Calculated properties

monoclinic CuTe₂Cl (space group P2₁/c) / r2SCAN+rVV10 / mass per unit volume 5.40 g cm⁻³ / formation energy with respect to competing phases -46 meV atom⁻¹ / cohesive energy per atom 2.98 eV per atom
tetragonal AlOsTa (space group P4/nmm) / r2SCAN, at 300 K with vibrations / mean atomic volume at T = 300 K (r²SCAN, lattice vibrations included) 15.33 Å³/atom
cubic strontium yttrium oxide (space group Fd-3m), gap: G0W0, wavelength: 589, thickness: 500 / G0W0@r2SCAN / calculated G₀W₀ quasiparticle gap to which the spectrum is aligned 5.90 eV [experimental value: SrY2O4 (Pnma): band gap = 6.1 eV (vacuum-ultraviolet reflectance)]
tetragonal Ta₂TiC₃ (space group I4/mmm) / DFT (PBEsol) / cell volume per atom 10.6 Å³/atom
Sr3Al2Si2 (space group Immm) / DFT (PBEsol) / density of states within about 0.2 eV of the Fermi energy 0.309 states/eV per atom
cubic Cs₃SbS₃ (space group P2₁3) / r2SCAN+rVV10 / formation energy -1.19 eV per atom
monoclinic Gd₅Rb₁₇O₁₆ (space group P2₁/m) / r2SCAN meta-GGA / calculated bandgap 2.23 eV
cubic Li₂NaSb (space group Fm-3m), at 2.5 GPa / DFT (PBEsol) (remark: without LO-TO splitting) / highest-frequency Γ mode without LO–TO splitting 329 1/cm
triclinic NiCu₂O₃ (space group P-1) / r2SCAN meta-GGA / formation energy -0.85 eV per atom
orthorhombic VNbB₄ (space group Immm) / r2SCAN meta-GGA / net magnetization 0.00 μB/atom
cubic NbCsF₃ (space group Pm-3m) / r2SCAN meta-GGA / largest atomic magnetic moment 1.56 Bohr magnetons / spontaneous magnetization 0.00 T / ferromagnetic stabilization energy relative to the lowest competing magnetic order -99 meV per magnetic atom
hexagonal vanadium nitride (space group P6₃mc) / DFT-LDA / electronic density of states at the Fermi level N(E_F) 0.466 states/eV per atom / average Fermi velocity 2.319 10⁵ m/s